Calculated properties

With HSE06 hybrid DFT, we obtain for Lu2MgZrO6 (space group Cmc21, orthorhombic) a theoretical energy band gap of 5.66 eV.

Measurements on CsF (Fm-3m) find a formation enthalpy of -553.4 kJ/mol (298.15 K, evaluated thermochemical data). With DFT (PBE), we obtain for rock-salt caesium fluoride a formation enthalpy of -2.63 eV per atom.

Calculations on cubic Laves phase HfW2 (under uniaxial strain of +1% in the [111] direction) with r2SCAN meta-GGA yield a phonon-induced electrical resistivity parallel to the basal plane at room temperature of 10.67 uOhm cm, a c-axis ρ_e-ph at room temperature of 10.85 uOhm cm, an electron-phonon mass enhancement parameter λ of 0.196 and a 300 K electron mean free path of 17.51 nm.

With DFT (PBE), we obtain for CrNb2CN2 (space group Immm) (+3.6% biaxial strain in the (001) plane) a theoretical energy band gap of 0.00 eV.

Calculations on TaVO5 (space group Cc) with r2SCAN meta-GGA yield a formation enthalpy of -2.80 eV per atom.

Calculations on 3R-calcium disilicide (space group R-3m, rhombohedral) (pressure: 1 GPa) with DFT (PBEsol) (remark: doubtful) yield an intraband plasma energy for polarisation parallel to the basal plane of 2.175 eV.

Calculations on Na4AuBi5 (space group P4/mmm, tetragonal) with r2SCAN+rVV10 yield a volumetric mass density of 8.11 g/cm^3, an energy above the lowest-energy combination of other phases of 87 meV/atom, a cohesive energy (E_coh) of 2.34 eV per atom and a total density of states (TDOS) at E_F of 0.38 per eV per atom.

Measurements on the (001) surface of KI (Fm-3m) find a surface energy of 0.139 J/m² ((001) face, extrapolated to 0 K, cleavage or contact angle). Calculations on the (001) surface of KI (space group Fm-3m) (18.0 Å film) with DFT (PBE) yield a surface formation energy of 0.08 J m⁻².

In experiments on NpPd3 (Pm-3m), the ordered moment is 2 μB (cubic, for Np, sublattice magnetization, constant up to 45 K). Calculations on AuCu3-type NpPd3 with r2SCAN meta-GGA yield a maximum magnetic moment on an individual atom of 3.34 μ_B, a saturation magnetisation μ_0M_s of 0.00 T, a magnitude of the spin polarisation P at the Fermi energy of 0.0 % and an energy by which FM order is favored over the best competing order of -28 meV per magnetic atom.

In experiments on unstrained GaP (F-43m), the smallest direct gap is 2.76 eV (E0 transition). With GW (G₀W₀@PBEsol), we obtain for GaP (gallium monophosphide) (under biaxial strain of -0.5% in the (001) plane) a theoretical minimum direct band gap of 2.776 eV.

Calculations on TaAs2 (tantalum diarsenide) (space group C2/m, monoclinic) ((010)-plane biaxial strain: +1.6%, cell clamped out of plane) with PET-OMAD-S+D3(BJ) (machine-learned potential) yield a wavenumber of the lowest-lying optical phonon at the Brillouin zone centre (negative if imaginary) of 118.8 cm⁻¹.

Calculations on Ti2FeNi (space group Fm-3m, cubic) with r2SCAN meta-GGA yield a volumetric mass density of 6.54 g/cm^3, an energy above the lowest-energy combination of other phases of 49 meV/atom, a cohesive energy (E_coh) of 4.94 eV per atom and a total density of states (TDOS) at E_F of 1.13 per eV per atom.

Calculations on Ag2PtBr6 (space group P-3) with r2SCAN+rVV10 yield a principal EFG component V_zz at Br of 56.14 10²¹ V/m², a bromine quadrupole asymmetry parameter of 0.42, a ⁷⁹Br NQR frequency of 215.8 MHz and a quadrupole coupling constant (QCC) of bromine-79 of 419.1 MHz.

With DFT-LDA, we obtain for MgAgSb (space group F-43m) (at 1.5 GPa) a density of states within about 0.2 eV of the Fermi energy of 0.153 states/eV per atom and an average Fermi velocity of 7.289 10⁵ m/s.

In the lab, GaF3 (R-3c) shows a band gap of 9.6 eV (rhombohedral). Calculations on GaF3 (gallium(III) fluoride) (space group R-3c, rhombohedral) with HSE06 hybrid DFT yield a theoretical energy band gap of 7.07 eV.

Calculations on a 2D form of In5GaSe6 (space group Cm, monoclinic) (number of layers: 1) with SevenNet-l3i5+D3(BJ) (machine-learned potential) yield an energy of cleavage of 0.28 J m⁻².

Calculations on MgO (magnesium monoxide) (under biaxial strain of -1.2% in the (001) plane) with rigid-ion Morse (force field) yield an E_strain of 2.942 meV/atom and a mean in-plane stress σ_∥ (positive = tensile) of -4.250 GPa.

With r2SCAN, with a core hole, we obtain for K2UO3(O2) (space group Immm, orthorhombic) (element: O) a site-averaged oxygen 1s XPS binding energy calculated with a core hole of 529.60 eV and a site-to-site spread in O 1s binding energy (max − min) of 2.86 eV.

With r2SCAN meta-GGA, we obtain for RaBaCu4As4 (space group C2/m, monoclinic) a lowest plasma energy E_p over electric-field directions of 3.32 eV, a solar-weighted absorptance of a planar surface of 49 %, a plasmonic quality factor −ε_1/ε_2 at 555 nm of 0.00, a reflectance at 555 nm of 28 % and a polarization-dependent reflectance difference (555 nm) of 35 points.

Calculations on a 2D form of GeBi2Te4 with DFT (PBEsol) yield an average nearest-neighbour interatomic distance of 3.000 Å, an out-of-plane distance between the outermost atoms of 10.93 Å, a unit-cell edge length a of 4.284 Å and a ⟨d⟩ from the Ge site to its 6 NNs of 2.965 Å.

Calculations on GeSiO4 (space group P-6m2) (at 8 GPa) with DFT (PBE) (remark: doubtful) yield a reciprocal of the direction-averaged inverse hole effective mass of 1.858 m_0.

Calculations on Pt2La (space group Fd-3m, cubic) (using the Mg2La cell parameters) with DFT (PBEsol) yield an unscreened plasma energy averaged over polarisation directions of 2.331 eV and a directionally averaged resistivity–mean free path product of 34.01 10⁻¹⁶ Ω m².

Calculations on a 2D form of rhombohedral bismuth triselenide (space group R-3m, rhombohedral) (3 ML) with DFT-LDA yield an energy of cleavage of 0.29 J m⁻².

With MACE-MPA-0 (machine-learned potential), we obtain for Fe5Co4Ni (space group R-3m, rhombohedral) an elastic stiffness c44 of 80.12 GPa, a Poisson's ratio (Voigt–Reuss–Hill average) of 0.300, an isotropic aggregate V_P of 6.287 km s⁻¹, a S-wave velocity of the polycrystalline material of 3.361 km s⁻¹ and a Debye temperature derived from elastic moduli of 492.6 K.